Simulation summary

Ta2O3I4 in R3; DFT (r2SCAN); volume per atom: 33.3 Å3/atom
MoP in P-6m2, -1% uniaxial strain along [11-20]; DFT (PBEsol); volume per atom: 14.1 Å3/atom; vs measured: unstrained MoP (P-6m2): volume 14.35 Å³/atom (diffraction)
KIBr$_2$Cl$_2$ in I4cm, No. 108; r2SCAN+rVV10; volume per atom: 33.1 Å3/atom
L12 TiPd$_3$; DFT (LDA); volume per atom: 14.1 Å3/atom; vs measured: volume 13.94 Å³/atom (diffraction)
rhombohedral La₂NiRuO₆ in R3̄, no. 148; DFT (r2SCAN); volume per atom: 12.2 Å3/atom; vs measured: La2NiRuO6 (P21/c): volume 12.25 Å³/atom (diffraction)
B1 HfN; DFT (r2SCAN); volume per atom: 11.6 Å3/atom; vs measured: volume 11.53 Å³/atom (diffraction)
HfZrTiN$_3$ in I4mm, No. 107; DFT (PBE); volume per atom: 11.4 Å3/atom
Li$_2$PtH$_4$ in I4/mmm, No. 139; r2SCAN+rVV10; volume per atom: 9.4 Å3/atom
MoTaCN in P4/mmm, No. 123; DFT (PBEsol); volume per atom: 10.4 Å3/atom
CsInCl3 in Fm-3m; r2SCAN+rVV10; volume per atom: 32.4 Å3/atom
chalcopyrite AgAlSe2 in I-42d; PBE+D3(BJ); volume per atom: 24.7 Å3/atom; vs measured: volume 23.83 Å³/atom (diffraction)
Ta$_3$NiC$_4$ in Immm, No. 71; PET-OMat-S (machine-learned potential); volume per atom: 10.4 Å3/atom
Ca$_5$Rh$_6$Sb$_6$ in Im$\bar{3}$m, No. 229; DFT (r2SCAN); volume per atom: 21.6 Å3/atom
LiCaBi in Pnma, No. 62; hybrid DFT (HSE06); volume per atom: 26.0 Å3/atom
Li$_2$ICl in P3m1, No. 156; r2SCAN+rVV10; volume per atom: 25.9 Å3/atom
CdI$_2$ in R$\bar{3}$m, No. 166; PET-MAD-S 1.6+D3(BJ) (machine-learned potential); volume per atom: 35.6 Å3/atom; vs measured: CdI2 (P3m1): volume 35.47 Å³/atom (diffraction)
GaAlCl$_4$ in Pnma, No. 62; r2SCAN+D4; volume per atom: 27.5 Å3/atom
Cs$_2$YAgF$_6$ in Fm$\bar{3}$m, No. 225; WC; volume per atom: 19.3 Å3/atom
NbSeCl in C2/m, No. 12; r2SCAN+D4; volume per atom: 22.4 Å3/atom
wurtzite MgSe; DFT (LDA); volume per atom: 25.3 Å3/atom
Ba$_4$TeS$_3$ in Pm$\bar{3}$m, No. 221; DFT (PBE); volume per atom: 36.5 Å3/atom
double perovskite Ba₂CoMoO₆; DFT (r2SCAN); volume per atom: 13.1 Å3/atom; vs measured: volume 13.22 Å³/atom (diffraction)
L11 NiCu in R-3m; DFT (PBEsol); volume per atom: 10.7 Å3/atom
Ca$_2$Au$_2$Pb in P4/mbm, No. 127; DFT (PBE); volume per atom: 25.7 Å3/atom; vs measured: volume 24.72 Å³/atom (293 K, diffraction)
LiSnBr$_3$ in P6$_3$, No. 173; r2SCAN+rVV10; volume per atom: 28.8 Å3/atom
ZnSe; DFT (LDA); volume per atom: 22.2 Å3/atom; vs measured: volume 22.76 Å³/atom (diffraction)
LiPbO(OH) in Pmn2$_1$, No. 31; DFT (r2SCAN); volume per atom: 12.3 Å3/atom
LiYSi$_2$O$_6$ in C2/c, No. 15; DFT (r2SCAN); volume per atom: 11.5 Å3/atom
GeSiO4 in I-4; DFT (PBEsol); volume per atom: 15.4 Å3/atom
Ba2Fe2Al2H13 in P3m1; DFT (r2SCAN); volume per atom: 9.7 Å3/atom
FePS$_3$ in C2/m, No. 12; vdW-DF-C09 (remark: not the ground state); volume per atom: 18.4 Å3/atom; vs measured: volume 19.57 Å³/atom (diffraction)
NbP in P$\bar{6}$m2, No. 187; DFT (LDA); volume per atom: 15.3 Å3/atom